[experimental] KHgSb (P63/mmc, in the basal plane): electron mass = 0.05 m_e